Q: What does MACE-MPA-0 (machine-learned potential) give for LaZn2Ga3 (P6/mmm)?
A: The bulk modulus is 67 GPa.

Task: estimate the PET-OMat-S (machine-learned potential) result for Cu2SiO4 (I-42d) (+1.6% biaxial strain in the (001) plane, other dimensions held) (remark: without LO-TO splitting).
Answer: highest zone-center phonon frequency 832 cm⁻¹

Task: estimate the DFT-r2SCAN result for SrN3Br (#11).
Answer: formation energy -0.92 eV per atom

Task: estimate the r2SCAN+rVV10 result for Al2Ba3N4 (#52).
Answer: density 5.51 g/cm³, energy above competing phases -55 meV/atom and cohesive energy 4.90 eV/atom
When it is measured, the density is 5.457 g/cm³ (orthorhombic, single crystal, calculated from lattice parameters).

Task: estimate the r2SCAN+U result for Cr3RbO8 (#12).
Answer: largest atomic moment 2.30 μB, magnetisation 0.00 T and lead of parallel spins over the best other order -7 meV per magnetic atom

Task: estimate the r2SCAN+rVV10 result for NpAc2Rb2S6 (#12).
Answer: mean electron effective mass 8.80 electron masses

Task: estimate the DFT-r2SCAN result for Li2HgHfF8 (I-4).
Answer: hole mass (in the ab plane) 16 m_e and hole mass (along c) 38 m_e

Q: What does DFT-r2SCAN give for Pd3Zr2Mg2 (#160)?
A: The interband ε2 (3 eV) is 11 and the interband ε2 (5 eV) is 7.9.

Task: estimate the DFT-r2SCAN result for Y5IrGe2 (Pnma).
Answer: states at the Fermi level per eV per atom of its element (Y 4d) 0.81, states at the Fermi level per eV per atom of its element (Ir 5d) 0.17, states at the Fermi level per eV per atom of its element (Ge 4s) 0.015 and states at the Fermi level per eV per atom of its element (Ge 4p) 0.30

Task: estimate the r2SCAN+rVV10 result for AgSbS2 (Pnma).
Answer: formation energy -0.24 eV per atom
When AgSbS2 (phase not stated) is measured, the formation enthalpy is -103 kJ/mol (298 K, EMF).

Q: What does r2SCAN+rVV10 with HSE06 band edges give for the point defect C_O in PdI2O6 (#61) (Wyckoff position 8c at (0.12, 0.68, 0.61), chemical potentials set by the host's decomposition phases) (remark: further charges may be stable)?
A: The formation energy with Fermi level in mid gap is 6.10 eV.

Task: estimate the r2SCAN+rVV10 result for Sb2Te2Se (#160).
Answer: theoretical least direct gap with spin-orbit coupling 0.16 eV
Experiment gives Sb2Te2Se (alloy, R-3m) a band gap of 0.38 eV (4.2 K, infrared transmission).

Q: What does DFT-r2SCAN give for Zr2CO (#166)?
A: The interband ε2 (3 eV) is 4.3 and the interband ε2 (5 eV) is 5.5.

Q: What does r2SCAN+rVV10 with HSE06 band edges give for P4/nmm LaCuOS(001) on R-3m Ba3P2O8(0001)?
A: The valence offset (film less substrate) is 2.48 eV and the conduction offset (film less substrate) is -1.72 eV.

Task: estimate the DFT-r2SCAN result for FeTiAs (#62).
Answer: plasma frequency 2.01 eV, rms Fermi velocity 2.11 ×10⁵ m/s, resistivity times mean free path 28.0 ×10⁻¹⁶ Ω m², lowest plasma frequency 1.91 eV, highest plasma frequency 2.18 eV and resistivity times mean free path along best axis 23.8 ×10⁻¹⁶ Ω m²

Task: estimate the r2SCAN+rVV10 result for C11H15N3O5 (#4).
Answer: electrons per atom (filled shells, N 2p) 3.1 and band centre from the valence band top (filled shells, N 2p) -3.79 eV

Task: estimate the DFT-r2SCAN result for Rh4Ir2Pd (R-3m).
Answer: elastic constant (C11) 538 GPa, elastic constant (C12) 189 GPa, elastic constant (C13) 156 GPa, elastic constant (C33) 530 GPa, elastic constant (C44) 125 GPa and elastic constant (C14) 32.5 GPa

Q: What does r2SCAN+rVV10 give for the (010) surface of SnTe2 (Pbca) (ending in Te over Sn)?
A: The tensile surface stress averaged over directions is 0.6 N/m.

Task: estimate the r2SCAN shifted to the HSE06 gap with spin–orbit coupling result for Li6BiSb (R-3m).
Answer: theoretical onset above band gap 1.36 eV, onset of direct absorption at 10 per μm 2.57 eV, direct absorption at 589 nm 3.5 per μm and efficiency of an ideal solar cell 0.5 μm thick by direct absorption 3.5 %

Q: What does DFT-r2SCAN give for Cu4SiP8 (#88)?
A: The specific heat at 300 K is 0.532 J/(g K).

Task: estimate the DFT-HSE06 result for Y2CClF (#156).
Answer: theoretical band gap 2.03 eV

Q: What does DFT-r2SCAN give for NiTh2Si2 (#12)?
A: The shear modulus is 52 GPa and the Young's modulus is 135 GPa.

Q: What does PET-OMAD-S (machine-learned potential) give for Zn2Mg2Na4SbAs3 (#42)?
A: The highest zone-centre vibration of the computed cell is 270.6 cm⁻¹.

Task: estimate the HSE06, as a correction to r2SCAN+rVV10 result for the (001) surface of Si4TeSe3 (Pmn21).
Answer: surface ionisation energy by HSE06 4.46 eV and surface electron affinity by HSE06 4.11 eV